{"compound": "L12 ScAl3", "system": "at 10 GPa", "method": "PBE+D2", "V/N [Å^3/atom]": 15.5}
{"compound": "K2MnPdCl6", "space_group": "P2_1/c", "method": "r2SCAN+U", "V/N [Å^3/atom]": 24.3}
{"compound": "HfSiTe", "space_group": "P4/nmm", "method": "rev-vdW-DF2", "formation energy per atom [eV/atom]": -0.72}
{"compound": "wurtzite ZnO", "space_group": "P63mc", "system": "+1.2% biaxial strain in the (0001) plane", "method": "DFT-PBEsol", "C33 [GPa]": 193.6, "C44 [GPa]": 37.57, "strain-induced change in total energy [meV/atom]": 1.732, "half-trace of the in-plane stress tensor (compression negative) [GPa]": 2.541, "Poisson's ratio (Voigt–Reuss–Hill average)": 0.368, "polycrystalline P-wave velocity [km s⁻¹]": 5.838, "expt.": "ZnO (P63mc): C44 42.5 GPa (at room temperature, on a single crystal); unstrained ZnO (hexagonal, P63mc): C33 221 GPa (single crystal, 293 K, ultrasonic); unstrained ZnO (hexagonal, point group 6mm, P63mc): longitudinal speed of sound 6400 m/s (single crystal, extensional mode); unstrained ZnO (wurtzite, P63mc): Poisson's ratio 0.353 (Voigt average from measured single-crystal stiffnesses)"}
{"compound": "TiSi2C3", "space_group": "I-4m2", "method": "DFT-PBE", "V/N [Å^3/atom]": 11.5}
{"compound": "CaB6", "space_group": "Pm-3m", "system": "(110) surface, 5.8 Å film", "method": "DFT-r2SCAN", "surface energy σ [J/m²]": 3.05}
{"compound": "AgNi3O2F6", "space_group": "P-3m1", "method": "DFT-r2SCAN", "ρ [g/cc]": 4.71, "ΔE vs. competing phases [meV/atom]": 116, "atomisation energy per atom [eV/atom]": 3.93, "density of states at the Fermi level [per eV per atom]": 0.07}
{"compound": "β-MgCl2", "space_group": "P-3m1", "method": "vdW-DF3-opt2", "exfoliation energy per unit area [meV/Å²]": 13.2}
{"compound": "Li2MgSe2", "space_group": "P-3m1", "method": "r2SCAN+rVV10", "static k value": 11.4}
{"compound": "Ba3FeIrO7", "space_group": "I4mm", "method": "DFT-r2SCAN", "remark": "the magnetic order is undecided", "total magnetic moment per atom [μB/atom]": 0.00}
{"compound": "LiVAlH6", "space_group": "P-31c", "method": "DFT-r2SCAN", "ρ [g/cc]": 2.06, "ΔE vs. competing phases [meV/atom]": 77, "atomisation energy per atom [eV/atom]": 2.81}
{"compound": "Mo3Ir", "space_group": "Pm-3n", "method": "DFT (LDA)", "V/N [Å^3/atom]": 14.8}